We ran MACE-MPA-0 (machine-learned potential) on BaCaO4 (barium calcium oxide) (Cmme, orthorhombic) ((2+2) SL) and found that its volume is 15 Å3/atom.

In experiments on Sr2Sn (Pnma), the volume is 37.94 Å³/atom (diffraction). We ran SCAN on Sr2Sn (Fm-3m) and found that its volume is 42 Å3/atom.

When MgCu2SiSe4 (Pmn21) is measured, the volume is 21.98 Å³/atom (293 K, diffraction). When MgCu2SiSe4 (I-42m, tetragonal) is calculated with r²SCAN, the volume is 22 Å3/atom.

We ran r²SCAN on Ba2RhNbO6 (barium rhodium niobium oxide) (Fm-3m, cubic) and found that its volume is 13 Å3/atom.

When CdZnTe2 (R3m) is calculated with optB88-vdW, the volume is 33 Å3/atom.

We ran r²SCAN on intermetallic Y6ScAl2 (C2/m, monoclinic) and found that its volume is 28 Å3/atom.

When Cs2ErInBr4Cl2 (P2_1/c, monoclinic) is calculated with r2SCAN+rVV10, the volume is 37 Å3/atom.

When SrCuSe2 (strontium copper selenide) (Cmcm, orthorhombic) is calculated with r²SCAN, the volume is 26 Å3/atom.

When Ge2Sb2Se5 (P-3m1, trigonal) is calculated with r2SCAN+rVV10, the volume is 25 Å3/atom.

When AgHfNbO5 (silver hafnium niobium oxide) (C2/c, monoclinic) is calculated with BLYP, the volume is 17 Å3/atom.

When Ag2PbF4 (I41/amd) is calculated with r²SCAN, the volume is 16 Å3/atom.

In the lab, unstrained TaCo2 (Fd-3m) shows a volume of 12.59 Å³/atom (diffraction). When C14 TaCo2 (P6_3/mmc, hexagonal) (+0.5% isotropic strain within the (0001) plane) is calculated with GGA-PBEsol, the volume is 12 Å3/atom.

We ran r2SCAN+rVV10 on Bi2MoO5 (bismuth molybdenum oxide) (Cmmm, orthorhombic) and found that its volume is 17 Å3/atom.

We ran optPBE-vdW on intermetallic BaPdAgGa (R3m, rhombohedral) and found that its volume is 26 Å3/atom.

We ran r²SCAN on Y2Hf3N4 (P-3m1) and found that its volume is 14 Å3/atom.

When SrCaPb2TeS3 (Pm, monoclinic) is calculated with r²SCAN, the volume is 29 Å3/atom.

When Ga5Al2P3Sb4 (R3m) (at 4.5 GPa) is calculated with HSE06, the volume is 24 Å3/atom.

We ran r²SCAN on Ca5GaGe2 (I4/mcm) and found that its volume is 28 Å3/atom.

When intermetallic Ta3GaAl (Cmmm, orthorhombic) is calculated with r2SCAN+rVV10, the volume is 16 Å3/atom.

When RuCoPbO6 (ruthenium cobalt lead oxide) (P312, trigonal) is calculated with GGA-PBEsol, the volume is 12 Å3/atom.

We ran r²SCAN on MgCoRhS4 (magnesium cobalt rhodium sulfide) (Imma, orthorhombic) and found that its volume is 18 Å3/atom.

We ran MS0 on MgCdSeTe (R3m) (at 1 GPa) and found that its volume is 30 Å3/atom.

When Cd2TeSe (Cmmm, orthorhombic) is calculated with r2SCAN+rVV10, the volume is 33 Å3/atom.

We ran r²SCAN on intermetallic Zr4CoSn (P4/mcc, tetragonal) and found that its volume is 21 Å3/atom.